* mercury cadmium fluoride (Hg2CdF4) [No. 129]: r2SCAN average volume per atom 16 Å³/atom
* zinc blende CuI: PBEsol m_h* (harmonic average over directions) 0.365 m₀, modulus of rigidity (Hill average) 16.66 GPa, aggregate Young's modulus Y (VRH) 45.03 GPa, elastic stiffness constant C11 63.39 GPa, elastic stiffness constant C12 44.08 GPa; vs observed: hole mass 1.4 m_e (from emission band temperature shift, exciton-electron collision emission), C11 45.1 GPa (sphalerite), C12 30.7 GPa (sphalerite)
* GeTe [Pnma]: r2SCAN+D4 m_e* 0.25 m₀
* RbTaMoO6 [Ima2]: r2SCAN average volume per atom 16 Å³/atom
* MgZn2O3 [P3m1], +1.5% uniaxial strain along [0001]: PBE0 calculated E_g 3.7 eV; vs observed: MgZn2O3 (alloy, P63mc): band gap 3.99 eV (film, optical transmission)
* trigonal LiNbO3: GLLB-SC (remark: doubtful) m_h* (harmonic average over directions) 2.389 m₀
* RbCrCl3 [C2/c]: PBE magnetization M 0.0 Bohr magnetons per atom
* LiInSiO4 [Pnma]: r2SCAN+rVV10 theoretical density 4.65 g/cm3, decomposition energy ΔE_d (compound minus competing phases) -11 meV atom⁻¹, E_coh 5.47 eV per atom
* LiBaF3 [Pm-3m]: G0W0 with spin-orbit coupling calculated E_g 10.8 eV; vs observed: optical gap 10.08 eV (single crystal, VUV absorption edge)
* scandium copper sulfide (ScCuS2) [No. 156], uniaxial strain ε = -1.6% along [0001]: PBEsol (remark: without LO-TO splitting) highest optical phonon frequency at Γ 376 cm-1
* calcium magnesium antimonide (CaMg2Sb2) [No. 164]: PBEsol (remark: without LO-TO splitting) highest optical phonon frequency at Γ 244 cm-1
* intermetallic Os2NbGa [No. 225]: r2SCAN enthalpy of formation -0.3 eV per atom
* Zn2HgSeTe2 [No. 119]: PET-OMAD-S (machine-learned potential) modulus of rigidity (Hill average) 20.01 GPa, aggregate Young's modulus Y (VRH) 52.96 GPa, elastic stiffness constant C11 80.73 GPa, elastic stiffness constant C12 26.48 GPa, elastic stiffness constant C13 41.88 GPa, elastic stiffness constant C33 67.13 GPa
* Si: the Si(001) surface with 1 B, 1 Cl and 2 Si added, structure 1c4535: r2SCAN energy referenced to the starting point -0.46 eV
* NaB2CN [No. 51]: r2SCAN magnetization M 0.0 Bohr magnetons per atom
* stishovite (SiO2) [P42/mnm], at 16 GPa: rigid-ion Morse (force field) average volume per atom 8 Å³/atom; vs observed: SiO2 (P42/mnm) at ambient pressure: volume 7.77 Å³/atom (diffraction)
* sodium palladium chloride (Na2PdCl6) [No. 148]: DD-RSH-CAM with spin-orbit coupling calculated E_g 3.6 eV
* intermetallic Y2TiOs3Al8 [No. 63]: a learned potential, Reuss's bound at 300 K, on a structure that the potential relaxed and DFT didn't MLIP-predicted bulk modulus (Reuss average) at room temperature 125.5 GPa
* tantalum niobium nitride (TaNbN2) [No. 187], Nb-site Bi (site 1 of 2), on 1 of 12 sublattice sites: PBEsol (remark: doubtful) total magnetization of the cell 0.185 Bohr magnetons, maximum atom-resolved spin moment 0.033 Bohr magnetons
* HgF2 [Pnma]: r2SCAN magnetization M 0.0 Bohr magnetons per atom
* rock salt CaS: r2SCAN bulk elastic modulus 61 GPa; vs observed: bulk modulus 64 GPa
* RaNiSi [Pnma]: r2SCAN theoretical density 6.60 g/cm3, decomposition energy ΔE_d (compound minus competing phases) 11 meV atom⁻¹, E_coh 4.02 eV per atom, density of states at the Fermi level 0.66 per eV per atom
* Nb2AsP [No. 187]: PET-MAD-S 1.6 (machine-learned potential) min. optical phonon freq. at Γ (imag. as negative) 200.6 cm-1
* TiRuCN [No. 123], using the TiHfCN cell parameters: PBEsol mean distance to the closest neighbouring atom 2.198 Å, mean distance between the ruthenium site and the 6 closest atoms 2.207 Å
* Cd2ZnS2Se [No. 44], uniaxial strain ε = -3.6% along [010]: HSE06@PBE calculated minimum direct band gap 2.009 eV
* CsCl-type RhAl, under 1.5 GPa pressure: PET-OMAD-S (machine-learned potential) modulus of rigidity (Hill average) 101.9 GPa, aggregate Young's modulus Y (VRH) 260.8 GPa, elastic stiffness constant C11 309.0 GPa, elastic stiffness constant C12 141.1 GPa, elastic stiffness constant C44 116.0 GPa, Poisson's ratio (Hill) 0.279
* CuMnOF2 [C2/m]: r2SCAN+rVV10 theoretical density 4.65 g/cm3, decomposition energy ΔE_d (compound minus competing phases) 137 meV atom⁻¹, E_coh 4.37 eV per atom
* LaTiSO6 [P312]: r2SCAN calculated E_g 0.0 eV
* LaOI [No. 129], 2D form, 1L: PET-OMAD-S+D3(BJ) (machine-learned potential) cleaving energy 0.5 J/m2
* marcasite FeS2 [No. 58]: PBEsol modulus of rigidity (Hill average) 139.0 GPa, aggregate Young's modulus Y (VRH) 329.1 GPa, Poisson's ratio (Hill) 0.184, v_L (polycrystal) 8.386 km s⁻¹, aggregate shear-wave velocity V_S 5.219 km s⁻¹, elastic-constant Debye temperature T_D 728.0 K; vs observed: FeS2 (phase not stated): Debye temperature 630 K (calorimetric, fit at T near theta/2); FeS2 (pyrite, Pa-3): shear modulus 132.5 GPa, Young's modulus 299.9 GPa, Poisson's ratio 0.137, longitudinal speed of sound 8.4 km/s, transverse speed of sound 5.45 km/s
* intermetallic Ti3Ru2Al [No. 123]: PBEsol bulk elastic modulus 178 GPa
* Ca2AsI [R-3m]: PET-OMAD-S (machine-learned potential) enthalpy of formation -1.5 eV per atom